compound & space group & system & functional & remark & result & observed \\
\hline
Ca3BiTe & Cmce & - & r2SCAN+rVV10 & - & shear modulus G 24.5 GPa; tensile modulus 60.0 GPa; Poisson's ratio (μ) 0.22; ρ_calc 4.66 g/cm3; hydrostatic bulk modulus 35.5 GPa; universal elastic anisotropy (A_U) 0.34 & - \\
CSb3 & C2/m & - & r2SCAN+rVV10 & - & ρ_calc 6.08 g/cm3; signed distance to the hull of all other phases (positive above) 138 meV atom⁻¹; cohesive energy (E_coh) 3.89 eV/atom; DOS at E_F 0.07 per eV per atom & - \\
C8H14O6 & P2_1 & - & r2SCAN+rVV10 & - & E_hull 184 meV atom⁻¹; cohesive energy (E_coh) 4.51 eV/atom; ρ_calc 1.46 g/cm3 & - \\
Pt5AlP & P4/mmm & (101) surface plane, Pt-terminated, with Pt and AlP beneath and, on the other side, Pt-terminated, with Pt and Pt beneath & DFT (r2SCAN) & - & average surface energy of the two slab faces 1.88 J m-2; average isotropic surface stress (positive = tensile) 1.6 N/m & - \\
AgFe(SeO4)2 & C2/m & - & r2SCAN+U & - & energy separation to the next valence band of the same spin 0.01 eV & - \\
monoclinic HfO2 & - & migration of the Si(Hf)–V(Hf) pair, -4 charge state & DFT (r2SCAN) & this method missed its lab check & E_m along [1 -1 -1] 4.83 eV & - \\
ZnTiNb2O8 & C2/c & gap: G0W0 & the Bethe-Salpeter equation (on r2SCAN's bands) & - & BSE binding energy of the lowest singlet exciton 0.634 eV; energy separation from S_1 to the first bright excitonic state 85 meV; E(first non-dark singlet) − E(S_1) 42 meV; total oscillator strength of the first bright excitonic transition 0.23 per nm³; oscillator strength of the first bright exciton along its strongest polarization direction 0.7 per nm³; E(S_1) − E(T_1) 72.8 meV & - \\
YRh2Si2 & I4/mmm & - & DFT (r2SCAN) & - & elastic tensor component C11 273 GPa; elastic tensor component C12 133 GPa; elastic tensor component C13 101 GPa; elastic tensor component C33 272 GPa; elastic tensor component C44 97.7 GPa; elastic tensor component C66 134 GPa & - \\
melilite-type Sr2MgGe2O7 & - & electrons & HSE06+SOC & - & thermoelectric power (TEP) at 300 K with doping of 1e+18 per cubic centimetre -382 uV/K; thermoelectric power (TEP) at 300 K with doping of 1e+19 per cubic centimetre -193 uV/K; thermoelectric power (TEP) at 300 K with doping of 1e+20 per cubic centimetre -58 uV/K & - \\
ErSeI & Pmmn & holes & r2SCAN+SOC & - & thermoelectric power (TEP) at 900 K with doping of 1e+18 per cubic centimetre 684 uV/K; thermoelectric power (TEP) at 900 K with doping of 1e+19 per cubic centimetre 487 uV/K; thermoelectric power (TEP) at 900 K with doping of 1e+20 per cubic centimetre 298 uV/K; thermoelectric power (TEP) at 900 K with doping of 1e+21 per cubic centimetre 132 uV/K & - \\
sellaite (MgF2) & - & - & HSEsol & - & bulk modulus B_0 106 GPa & bulk modulus 97.1 GPa (rutile, single crystal, 298 K, isothermal, pressure derivative fixed at 5.1, high-pressure X-ray diffraction) \\
K2BeSnSe4 & I-4 & - & r2SCAN+rVV10 & - & average volume per atom 27.8 Å3/atom & - \\
YMoN3 & C2/c & - & DFT (r2SCAN) & - & shear modulus G 43 GPa; tensile modulus 105 GPa & - \\
monoclinic Cu6Sn5 & - & - & DFT (r2SCAN) & - & bulk modulus B_0 94 GPa & bulk modulus 84.4 GPa (ultrasonic pulse-echo) \\
Mg2AsN3 & Cmc2_1 & magnesium on the arsenic site, equilibrated with the crystal's decomposition phases & r2SCAN with HSE06 band edges & - & defect formation energy of the -2 charge state for E_F at the valence band edge 7.97 eV; defect formation energy of the -3 charge state for E_F at the valence band edge 11.03 eV & - \\
Ga2S5 & C2/m & - & HSE06+D3(BJ) & - & effective mass of electrons 0.32 m_e & - \\
amorphous In53Sn27Zn20 oxide & - & - & r2SCAN+rVV10 & a learned potential made the glass & volumetric mass density 6.620 g/cm3; tensile modulus 112.641 GPa; average cation CN 5.436; mean nearest-neighbour bond distance 2.106 Å; formation energy E_f -1.744 eV/atom & - \\
MnSO3·3H2O & P2_12_12_1 & - & r2SCAN+U+rVV10 & - & average volume per atom 9.1 Å3/atom & volume 9.38 Å³/atom (295 K, diffraction) \\
ScAlCr2S6 & R3 & - & DFT (r2SCAN) & - & average volume per atom 18.1 Å3/atom & - \\
ordered Cd0.2Zn0.8O & R3m & under biaxial strain of +1% in the (0001) plane & MACE-MPA-0 (machine-learned potential) & - & lowest q = 0 optical phonon frequency ν_opt (minus sign if imaginary) 42.32 cm⁻¹ & - \\
SrRhBi2 & P4/nmm & - & r2SCAN+rVV10 & - & worst-axis ρ_0λ 148 ×10⁻¹⁶ Ω m²; transport spin polarisation 0.0 % & - \\
BaIrSi & Cmce & - & DFT (r2SCAN) & - & Re(ε) at 633 nm 2.2; imaginary part of the dielectric function at 633 nm 8.5 & - \\
Ni2AgAl3 & P3m1 & (11-20) surface, 6.9 Å film & hybrid DFT (HSE06) & doubtful & mean density of states in a window of roughly ±0.2 eV centred on E_F 0.332 states/eV per atom & - \\
NbWB & Cmcm & (111) surface plane & DFT (r2SCAN) & - & surface energy γ 3.27 J m-2 & - \\
Ac2FeAlO6 & R-3 & ion: H, by: interstitial, directions: 3 & a search for hops corrected in HSE06 (with a learned potential, which alone relaxed some or all structures) & - & 3D migration barrier of interstitial H (HSE06) 0.36 eV & - \\
LaPtIn2 & Cmcm & - & DFT (r2SCAN) & - & hyperbolic spectral bandwidth Δ(ħω) 0.00 eV; average interband ε₂ between 800 and 2500 nm 26 & - \\
SrBiO3 & P2_1/c & - & DFT (r2SCAN) & - & fixed-lattice dE_VBM/dT at 300 K 0.16 meV/K; zero-point shift ΔE_VBM without lattice expansion 144 meV; VB edge energy shift ΔE_v at 300 K excluding lattice expansion 160 meV & - \\
InAl2F9 & P321 & - & DFT (r2SCAN) & - & average net Bader charge per In atom 2.28 e; average net Bader charge per Al atom 2.65 e; average net Bader charge per F atom -0.84 e & - \\
Li2TcF6 & P42/mnm & - & DFT (r2SCAN) & - & energy separation to the next valence band of the same spin 0.07 eV & - \\
Na2FeTeO6 & R3 & - & r2SCAN+U & - & EFG V_zz (Fe) 1.89 ×10²¹ V/m²; asymmetry parameter η of the Fe EFG tensor 0.69; EFG V_zz (Te) 5.78 ×10²¹ V/m²; asymmetry parameter η of the Te EFG tensor 0.90 & - \\
YSc2Ni2 & P4/mbm & - & DFT (r2SCAN) & - & Re(ε) at 633 nm -5.4; imaginary part of the dielectric function at 633 nm 20 & - \\
LiCa7Ge3H3 & Pnma & boron-for-germanium substitution, 4c position, (x, y, z) = (0.39, 0.25, 0.42), growth chemical potentials minimizing the defect's E_form & r2SCAN with HSE06 band edges & - & defect formation energy of the 0 charge state for E_F at the valence band edge 1.28 eV; defect formation energy of the -1 charge state for E_F at the valence band edge 2.00 eV & - \\